Calculated properties

## Li8Sb2S (No. 71)
DFT (r2SCAN) results
Bader partial charge averaged over Li sites: 0.87 e
Bader partial charge averaged over Sb sites: -2.54 e
Bader partial charge averaged over S sites: -1.86 e

## BaSCl (No. 71)
r2SCAN+rVV10 results
electron effective mass m_e* along the b direction: 0.24 mₑ
electron effective mass along [100]: 3.7 mₑ

## CaRhPdGa2 (No. 119)
DFT (r2SCAN) results
width of the energy range where the principal components of Re ε differ in sign: 0.00 eV
average interband contribution to Im(ε) in the 800–2500 nm range: 29

## MoO3 (No. 197)
DFT (r2SCAN) results
net spin moment: 0.0 μ_B/atom

## ScSbTe3 (No. 62), Te self-interstitial
DD-RSH-CAM results
remark: further charges may be stable
transition level ε(2-/0) measured from the VBM: 0.89 eV
transition level ε(2-/0) measured down from the CBM: 0.27 eV

## Yb3Rh2H12 (No. 164)
DFT (r2SCAN) results
energy above the convex hull: 0.0 meV atom⁻¹
crystal binding energy relative to isolated atoms: 3.22 eV atom⁻¹
ρ_calc: 7.46 g cm⁻³
E_form (SOC): -0.571 eV atom⁻¹

## BaAl2O4 (P6322)
MS2 results
remark: doubtful
hole eff. mass (directional harmonic avg.): 3.174 mₑ

## EuAuAs (No. 194)
PBEsol+U+SOC results
net spin moment: 2.3 μ_B/atom
experiment: saturation moment per atom 2.4 μB (in a saturating field, in the basal plane, 1.7 K, magnetisation isotherm)

## ordered LiMg0.5Zn0.5 (No. 225)
LAK results
ΔE_f: -0.1 eV atom⁻¹

## Sr3FeN3 (Cmcm)
DFT (r2SCAN) results
elastic constant C44: 40.0 GPa
elastic constant C55: 23.4 GPa
elastic constant C66: 23.4 GPa

## Mn2Ru(CN)6 (P-31m)
DFT (r2SCAN) results
centroid of the Mn-projected phonon DOS: 161 1/cm
centroid of the Ru-projected phonon DOS: 242 1/cm
centroid of the C-projected phonon DOS: 732 1/cm
centroid of the N-projected phonon DOS: 553 1/cm

## Au4Ga2Bi3 (C2/m)
DFT (r2SCAN) results
D(E_F): 0.41 per eV per atom

## SrPd4Si (No. 51)
DFT (r2SCAN) results
spectral reflectance R(λ) at 450 nm: 52 %
spectral reflectance R(λ) at 550 nm: 57 %
spectral reflectance R(λ) at 633 nm: 58 %
spectral reflectance R(λ) at 650 nm: 59 %

## VRu2Rh (No. 123)
DFT (r2SCAN) results
spectral reflectance R(λ) at 450 nm: 74 %
spectral reflectance R(λ) at 550 nm: 73 %
spectral reflectance R(λ) at 633 nm: 70 %
spectral reflectance R(λ) at 650 nm: 69 %

## CuPd2S4 (No. 227)
DFT (r2SCAN) results
wavelength of the dip in reflectivity: 420 nm
R at the reflectance dip: 45 %

## Cr2SnGeO8 (C2/m)
r2SCAN+U results
energy above the convex hull: 65 meV atom⁻¹
ρ_calc: 5.77 g cm⁻³
E_form (SOC): -1.942 eV atom⁻¹